Computed values

Formula	Symmetry	Case	Method	Computed band gap [eV]	expt.
NaInSe2	R-3m	+2.4% biaxial strain in the (0001) plane	DFT-PBEsol	0.96	-
Nowotny–Juza LiZnN	-	(110)-oriented surface, 10.4 Å film	MS2	0.53	bulk LiZnN (F-43m): band gap = 1.98 eV (photoacoustic spectroscopy)